DFT results

ZnCa₂N₂ [I4/mmm, tetragonal] by DFT (r2SCAN) => calculated minimum direct band gap 1.36 eV; vs experiment: smallest direct gap 1.9 eV (crystalline ZnCa2N2, powder)
Al₈W₃ [C2/m, monoclinic] by DFT (r2SCAN) => W-5d N(E_F) per eV per W atom 0.12, Al-3p N(E_F) per eV per Al atom 0.027
AlGaBiSe₄ [P4/nnc, tetragonal], T = 600 K by r²SCAN+rVV10 => size of cubic forces relative to harmonic forces in per cent for classical thermal motion 24, percent of heat-carrying phonon scattering due to four-phonon processes 12, 100 × κ_C/(κ_P + κ_C) 9
Be₄Mg₃Te₇ [C2, monoclinic], Li(Be) by r²SCAN, against HSE06's band edges => distance of the deepest charge transition level from the closer band edge 0.40 eV, dopant acceptor level above the VBM 0.40 eV
CdMgTe₂ [Cm, monoclinic] by r²SCAN and r²SCAN+rVV10 (remark: signs depend on the cell's orientation) => electro-optic tensor element r11 3.97 pm/V, electro-optic tensor element r42 -3.38 pm/V, electro-optic tensor element r23 -3.31 pm/V, electro-optic tensor element r31 -2.20 pm/V, electro-optic tensor element r53 -2.11 pm/V, electro-optic tensor element r21 -1.65 pm/V
Pn-3m SiC2N4(111) on P3121 GaPO4(0001) by r²SCAN+rVV10 => smallest cross-interface atomic separation 1.65 Å
Pt₃Ba [R3̄m, rhombohedral] by DFT-PBEsol => volume per atom 24.0 Å³/atom
Mn₂Fr₃I₈ [R3̄m, rhombohedral] by r²SCAN+U+rVV10 (remark: has imaginary modes; may be too low, without LO-TO splitting) => highest phonon frequency ω_max 222 cm-1
In₅RhLa [P4/mmm, tetragonal] by DFT (r2SCAN) => La-5d N(E_F) per eV per La atom 0.39, La-4f N(E_F) per eV per La atom 0.12, Rh-4d N(E_F) per eV per Rh atom 0.35, In-5s N(E_F) per eV per In atom 0.054, In-5p N(E_F) per eV per In atom 0.22
TiHfRbN₃ [Cmcm, orthorhombic] by r²SCAN + SOC => spin splitting ΔE_VB 0.00 meV, k-linear spin-splitting coefficient of the valence band 0.00 eV Å, conduction-band spin splitting 0.00 meV, spin-splitting coefficient α_CB 0.00 eV Å
Ru₃BaGe₂ [P6/mmm, hexagonal], (101̄0) face by DFT (r2SCAN) => work function 2.40 eV
HfVMn4 [R3m] by DFT (r2SCAN) => heat of formation -0.04 eV/atom
Al₂AuLa₂ [C2/m, monoclinic] by DFT (r2SCAN) => ratio of absorption cross-section to particle volume for a small sphere suspended in water at wavelengths of 400 to 700 nm 19 μm²/μm³, ratio of absorption cross-section to particle volume for a small sphere suspended in water at wavelengths of 700 to 1350 nm 5.8 μm²/μm³
Li2Ti3O7 [P21/m], holes by HSE06 + SOC (remark: The holes are so heavy that they may hop rather than move in bands, which the calculation assumes) => S at carrier concentration 1e+18 cm⁻³ and T = 300 K 765 uV/K, S at carrier concentration 1e+19 cm⁻³ and T = 300 K 567 uV/K, S at carrier concentration 1e+20 cm⁻³ and T = 300 K 370 uV/K, S at carrier concentration 1e+21 cm⁻³ and T = 300 K 180 uV/K
Ru₂NbY [Fm3̄m, cubic] by DFT (r2SCAN) => heat of formation -0.31 eV/atom
PtAlMn₂ [P4/mmm, tetragonal] by hybrid DFT (HSE06) (remark: not the ground state) => density of electronic states g(E) within roughly 0.2 eV on either side of the Fermi level 0.363 states/eV per atom, spin polarization ratio near the Fermi energy -16.64 %, largest single-site spin moment (m_max) 4.140 μ_B
ZrRu₂Si [Fm3̄m, cubic] by DFT (r2SCAN) => D_calc 9.06 g/cm³, formation energy ΔE_cp relative to the most competing phases -1 meV/atom, cohesion energy 6.53 eV/atom
HfPd3In2 [Cmmm] by DFT (r2SCAN) => λ_dip (reflectance) 420 nm, R at the reflectance dip 40 %
GaSiAsSe [R3m, rhombohedral] by r²SCAN+rVV10 => magnetization M 0.00 μB/atom
Fe₄NiMgO₈ [C2/m, monoclinic] by r²SCAN+U => E_VBM − E_VBM(opposite spin) 0.70 eV, energy of the other spin channel's band edge above the conduction band minimum 0.64 eV
AuPd₄Sb [C2/m, monoclinic] by DFT (r2SCAN) => EFG V_zz (Sb) 11.7 ×10²¹ V/m², Sb quadrupolar asymmetry parameter η_Q 0.22, magnitude of the Sb quadrupole coupling constant 154 MHz, Sb NQR frequency ν_NQR (highest line) 45.8 MHz
RhYH₆ [R3̄m, rhombohedral], Er(Y), substituted fraction x = 1/4 by BLYP+U+SOC (remark: doubtful) => total magnetization of the cell 2.89 μ_B, largest single-site spin moment (m_max) 2.860 μ_B, magnitude of the largest atomic orbital magnetic moment 1.981 μ_B
Ti₂SiO₆ [P4₂/mnm, tetragonal] by r²SCAN+U => heat of formation -3.15 eV/atom
Ba7Sc7F34 [C2/m] by DFT (r2SCAN) => effective hole mass parallel to b 15 m_e